[r2SCAN] RhMnNdGe2 (I-4m2) (remark: 4f moments left out): net spin moment = 0.0 μB/atom
[r²SCAN+rVV10] Pb3HgBr6 (P21/m): calculated direct band gap = 2.77 eV
[PBEsol] TiTaNbC3 (I4mm): C33 = 683.7 GPa, C44 = 188.0 GPa, Drude plasma energy ħω_p averaged over directions = 6.465 eV, in-plane Drude plasma frequency = 6.446 eV, unscreened plasma frequency along c = 6.503 eV, orientation-averaged ρλ product = 8.752 10⁻¹⁶ Ω m²
[r2SCAN] PbSiO4 (F-43m): calculated smallest valence-to-conduction band gap at the same k-point = 1.287 eV
[HSE06] BaC4O4 (I4/mcm): optical dielectric constant = 3.01, frequency of the lowest Γ-point optical mode = 79 cm^-1, maximum phonon frequency ω_max at Γ (with NAC) = 1871 cm^-1
[r²SCAN+U] Ni2Tl5Cl9 (C2/m): crystallographic density Dx = 5.57 g cm⁻³
[r2SCAN] fergusonite LaNbO4 (C2/c): ion-clamped dielectric constant (r²SCAN) = 4.41
[r2SCAN] Ni4CuZnSi2 (P4/mmm): rigidity modulus = 47 GPa, E-modulus = 132 GPa
[r2SCAN] TcMg2H7 (C2/c): formation energy per atom = -0.3 eV/atom
[LDA] cubic Rb2S: calculated smallest valence-to-conduction band gap at the same k-point = 2.436 eV
[r2SCAN] tetragonal CsO2: average volume per atom = 23 Å³ per atom; vs experiment: volume = 24.55 Å³/atom (diffraction)
[r2SCAN] TaEuNaKO5 (P4/nmm): crystallographic density Dx = 5.95 g cm⁻³, E_compound − E_competing phases = -23 meV/atom, cohesive energy (E_coh) = 5.74 eV/atom
[r2SCAN] PbCdIrBa5 (Fmmm): crystallographic density Dx = 6.21 g cm⁻³, cohesive energy (E_coh) = 3.06 eV/atom, density of states at the Fermi level = 0.56 per eV per atom
[r²SCAN+rVV10] CsLiN6 (P2_1/c): average volume per atom = 18 Å³ per atom
[r2SCAN] LiSi8 (Amm2): formation energy per atom = 0.1 eV/atom
[r2SCAN] PtTi2C (P6_3/mmc): crystallographic density Dx = 9.62 g cm⁻³, E_compound − E_competing phases = 86 meV/atom, cohesive energy (E_coh) = 6.57 eV/atom, density of states at the Fermi level = 0.81 per eV per atom
[r²SCAN+rVV10] CrSe (Cccm): CBM effective mass = 1.39 m₀
[PBE] Tm2CaO4 (Fd-3m): crystallographic density Dx = 6.81 g cm⁻³
[PBEsol] delafossite InAgO2: K0 = 125 GPa
[optB88-vdW] TiZrHfN3 (P3m1): DOS near EF (about ±0.4 eV) = 0.359 states/eV per atom
[r2SCAN] Zn3Pd5Mg2 (P4/mmm): average volume per atom = 15 Å³ per atom
[HSE06@PBE] cubic spinel Ga2ZnO4: calculated band-gap energy = 4.3 eV
[r2SCAN] kyanite-type Al2GeO5: effective hole mass mh* along the direction of largest mass = 7.38 m₀, splitting between the top two valence bands at the VBM = 0.30 eV, smallest splitting between the lowest and next conduction bands near the conduction band minimum = 1.76 eV, closest approach in energy of the top valence band to the next lower band around the VBM = 0.07 eV, abs(Ec↑ − Ec↓) = 0.00 eV, abs(Ev↑ − Ev↓) = 0.00 eV
[PET-OMAD-S (machine-learned potential)] MoHfCN (P3m1) (remark: without LO-TO splitting): top zone-centre optical mode = 706 cm^-1
[PBEsol] HfNbGe2 (P4/mmm): lowest optical phonon frequency at Γ (imaginary shown as negative) = 66.93 cm^-1, phonon-limited in-plane resistivity ρab at 300 K = 71.80 μΩ-cm, ρph(300 K) along c = 48.41 μΩ-cm, electron-phonon coupling constant λ = 0.978, electron mean free path λ (300 K) = 2.372 nm
[PET-OMat-S (machine-learned potential)] B1 TiC, biaxial ε∥ = -1.6%, (001) plane: energy difference ΔE with respect to the unstrained lattice = 9.476 meV/atom, average in-plane stress (tensile positive) = -9.622 GPa
[PBE] GaCaLiF6 (P-31c): crystallographic density Dx = 3.36 g cm⁻³, E_compound − E_competing phases = -18 meV/atom, cohesive energy (E_coh) = 4.62 eV/atom
[r²SCAN+D4] trigonal Te (P3_121): net spin moment = 0.0 μB/atom
[r2SCAN] RuTc2C (P-6m2): crystallographic density Dx = 10.80 g cm⁻³, E_compound − E_competing phases = 42 meV/atom, cohesive energy (E_coh) = 6.64 eV/atom, density of states at the Fermi level = 0.51 per eV per atom
[optB88-vdW] face-centered cubic Zr: C44 = 46.06 GPa, Drude plasma energy ħω_p averaged over directions = 6.720 eV, orientation-averaged ρλ product = 5.772 10⁻¹⁶ Ω m², Poisson's ratio νH in the Hill approximation = 0.348, vL (polycrystal) = 4.526 km/s, transverse elastic wave velocity in the polycrystal = 2.186 km/s; vs experiment: Zr (P63/mmc): longitudinal speed of sound = 4.65 km/s (polycrystal, 293 K), transverse speed of sound = 2.25 km/s (polycrystal, 293 K); Zr (α, P63/mmc): Poisson's ratio = 0.35
[r²SCAN+rVV10] CuNa2Te2 (I4/mmm): crystallographic density Dx = 4.65 g cm⁻³, E_compound − E_competing phases = 90 meV/atom, cohesive energy (E_coh) = 2.89 eV/atom
[r2SCAN] B2 KF: average volume per atom = 16 Å³ per atom; vs experiment: KF (Fm-3m): volume = 19.11 Å³/atom (diffraction)